Simulation summary

In experiments on MnO (Fm-3m), the ordered moment is 4.58 μB (for Mn). We ran r²SCANh on rock-salt MnO (Fm-3m) and found that its max. atomic moment is 4.23 μ_B, its μ_0M_s is 0.00 T and its E(lowest non-FM order) − E(FM) is -87 meV per magnetic atom.
When trigonal Eu2PH2 (P-3m1, #164) is calculated with r²SCAN, the max. atomic moment is 6.40 μ_B, the μ_0M_s is 0.00 T, the absolute value of the spin polarization at EF is 0.0 % and the E(lowest non-FM order) − E(FM) is -12 meV per magnetic atom.
When hexagonal Ti3Co3BeB2 (P-62m, #189) is calculated with r²SCAN, the max. atomic moment is 0.95 μ_B, the μ_0M_s is 0.07 T, the absolute value of the spin polarization at EF is 35 % and the E(lowest non-FM order) − E(FM) is -31.8 meV per magnetic atom.
We ran GGA-PBE on cubic TiFeSb (F-43m, #216) and found that its max. atomic moment is 1.24 μ_B, its μ_0M_s is 0.21 T, its absolute value of the spin polarization at EF is 74 % and its E(lowest non-FM order) − E(FM) is 33 meV per magnetic atom.
When cubic Sr2EuSbO6 (Fm-3m, #225) is calculated with r²SCAN (remark: the magnetic order is undecided), the max. atomic moment is 5.86 μ_B, the μ_0M_s is 0.47 T and the E(lowest non-FM order) − E(FM) is 0.0 meV per magnetic atom.
When UReB4 (Cmmm) is calculated with r²SCAN, the max. atomic moment is 1.32 μ_B, the μ_0M_s is 0.00 T, the absolute value of the spin polarization at EF is 0.0 % and the E(lowest non-FM order) − E(FM) is -18 meV per magnetic atom.
In experiments on V2WO6 (P42/mnm), the ordered moment is 0.9 μB (for V, neutron powder diffraction). We ran r²SCAN+rVV10 on trirutile V2WO6 and found that its max. atomic moment is 1.41 μ_B, its μ_0M_s is 0.00 T and its E(lowest non-FM order) − E(FM) is -24 meV per magnetic atom.
When tetragonal KNi2Te2 (I4/mmm, #139) is calculated with r²SCAN+rVV10 (remark: the magnetic order is undecided), the max. atomic moment is 0.65 μ_B, the μ_0M_s is 0.00 T, the absolute value of the spin polarization at EF is 0.0 % and the E(lowest non-FM order) − E(FM) is -1 meV per magnetic atom.
When rhombohedral WF3 (R-3c, #167) is calculated with r²SCAN+U, the max. atomic moment is 1.51 μ_B, the μ_0M_s is 0.00 T and the E(lowest non-FM order) − E(FM) is -12.5 meV per magnetic atom.
As measured, Cu2MnSiS4 (Pmn21) has an ordered moment of 4.1 μB (for Mn, give or take 0.1, at 2 K, by neutron diffraction, on a powder). We ran r²SCAN+rVV10 on wurtzite-stannite Cu2MnSiS4 and found that its max. atomic moment is 4.15 μ_B, its μ_0M_s is 0.00 T and its E(lowest non-FM order) − E(FM) is -1 meV per magnetic atom.
When tetragonal USbS (P4/nmm, #129) is calculated with GGA-PBE, the max. atomic moment is 2.27 μ_B, the μ_0M_s is 0.45 T, the absolute value of the spin polarization at EF is 82 % and the E(lowest non-FM order) − E(FM) is 17 meV per magnetic atom.
When orthorhombic VRhSb (Pnma, #62) is calculated with r²SCAN, the max. atomic moment is 2.31 μ_B, the μ_0M_s is 0.00 T and the E(lowest non-FM order) − E(FM) is -166.7 meV per magnetic atom.
When CuMgMn4Ge2O12 (P1) is calculated with r²SCAN (remark: the magnetic order is undecided), the max. atomic moment is 3.87 μ_B, the μ_0M_s is 0.00 T, the absolute value of the spin polarization at EF is 0.0 % and the E(lowest non-FM order) − E(FM) is -68 meV per magnetic atom.
When cubic Cs2ReCl6 (Fm-3m, #225) is calculated with r²SCAN+rVV10, the max. atomic moment is 1.83 μ_B, the μ_0M_s is 0.00 T and the E(lowest non-FM order) − E(FM) is -8 meV per magnetic atom.
We ran r²SCAN on tetragonal Ba6MnHg2Ge (P4/nmm, #129) and found that its max. atomic moment is 3.90 μ_B, its μ_0M_s is 0.01 T and its E(lowest non-FM order) − E(FM) is -159 meV per magnetic atom.
When VPO4 (Cmcm) is measured, the ordered moment is 0.8 μB (for V, 2 K, neutron powder diffraction). When trigonal VPO4 (P3_121, #152) is calculated with r²SCAN+U, the max. atomic moment is 1.49 μ_B, the μ_0M_s is 0.28 T and the E(lowest non-FM order) − E(FM) is 2 meV per magnetic atom.
When orthorhombic MnBi4 (Cmmm, #65) is calculated with r²SCAN, the max. atomic moment is 4.06 μ_B, the μ_0M_s is 0.00 T, the absolute value of the spin polarization at EF is 0.0 % and the E(lowest non-FM order) − E(FM) is -94.2 meV per magnetic atom.
We ran GGA-PBE on tetragonal Cr2SnO6 (P4_2/mnm, #136) and found that its max. atomic moment is 1.72 μ_B, its μ_0M_s is 0.49 T, its absolute value of the spin polarization at EF is 100 % and its E(lowest non-FM order) − E(FM) is 36 meV per magnetic atom.
We ran r²SCAN on Mn3Sb2As (C2/c) and found that its max. atomic moment is 3.83 μ_B, its μ_0M_s is 1.07 T, its absolute value of the spin polarization at EF is 5 % and its E(lowest non-FM order) − E(FM) is 53 meV per magnetic atom.
We ran r²SCAN on Re2CoRu (Pmm2) and found that its max. atomic moment is 1.23 μ_B, its μ_0M_s is 0.00 T, its absolute value of the spin polarization at EF is 0.0 % and its E(lowest non-FM order) − E(FM) is -57 meV per magnetic atom.
When Sc4NiAs (I422) is calculated with GGA-PBE, the max. atomic moment is 0.14 μ_B, the μ_0M_s is 0.12 T, the absolute value of the spin polarization at EF is 27 % and the E(lowest non-FM order) − E(FM) is 1 meV per magnetic atom.
When tetragonal Mn2SeS (P4mm, #99) is calculated with r²SCAN, the max. atomic moment is 4.01 μ_B, the μ_0M_s is 0.00 T and the E(lowest non-FM order) − E(FM) is -359 meV per magnetic atom.
We ran r²SCAN on ScRh2Sn (Fm-3m) and found that its max. atomic moment is 0.37 μ_B, its μ_0M_s is 0.13 T, its absolute value of the spin polarization at EF is 26 % and its E(lowest non-FM order) − E(FM) is 12 meV per magnetic atom.
When hexagonal Sc2Fe3Ga (P6_3/mmc, #194) is calculated with r²SCAN+rVV10, the max. atomic moment is 2.44 μ_B, the μ_0M_s is 0.00 T, the absolute value of the spin polarization at EF is 0.0 % and the E(lowest non-FM order) − E(FM) is -16 meV per magnetic atom.
When cubic TiRhGe (F-43m, #216) is calculated with r²SCAN, the max. atomic moment is 0.54 μ_B, the μ_0M_s is 0.21 T, the absolute value of the spin polarization at EF is 56 % and the E(lowest non-FM order) − E(FM) is 17 meV per magnetic atom.
We ran r²SCAN+rVV10 on orthorhombic MgV2O5 (Cmcm, #63) and found that its max. atomic moment is 0.68 μ_B, its μ_0M_s is 0.00 T and its E(lowest non-FM order) − E(FM) is -4 meV per magnetic atom.
We ran GGA-PBE on monoclinic RbCr2O4 (P2_1/m, #11) and found that its max. atomic moment is 2.07 μ_B, its μ_0M_s is 0.58 T, its absolute value of the spin polarization at EF is 100 % and its E(lowest non-FM order) − E(FM) is 0.0 meV per magnetic atom.
When rhombohedral Ca7Fe2O10 (R-3m, #166) is calculated with r²SCAN+U, the max. atomic moment is 3.70 μ_B, the μ_0M_s is 0.00 T and the E(lowest non-FM order) − E(FM) is -121 meV per magnetic atom.
We ran r²SCAN on MoSi2-type FeAl2 (I4/mmm, #139) and found that its max. atomic moment is 0.91 μ_B, its μ_0M_s is 0.00 T, its absolute value of the spin polarization at EF is 0.0 % and its E(lowest non-FM order) − E(FM) is -17 meV per magnetic atom.
When monoclinic MnRhO3 (C2, #5) is calculated with r²SCAN+U (remark: the magnetic order is undecided), the max. atomic moment is 3.50 μ_B, the μ_0M_s is 0.89 T, the absolute value of the spin polarization at EF is 100 % and the E(lowest non-FM order) − E(FM) is 2 meV per magnetic atom.
Experimentally, EuMg2Sb2 (P-3m1) has a saturation moment per atom of 1.4 μB (trigonal CaAl2Si2-type, single crystal, in a saturating field, 1.8 K, isothermal magnetization up to 5.5 T). We ran r²SCAN+rVV10 on EuMg2Sb2 (P-3m1) (remark: the magnetic order is undecided) and found that its max. atomic moment is 6.92 μ_B, its μ_0M_s is 0.00 T and its E(lowest non-FM order) − E(FM) is 0.0 meV per magnetic atom.
We ran r²SCAN on tetragonal K2AgF6 (I4/mmm, #139) and found that its max. atomic moment is 0.37 μ_B, its μ_0M_s is 0.00 T and its E(lowest non-FM order) − E(FM) is -3 meV per magnetic atom.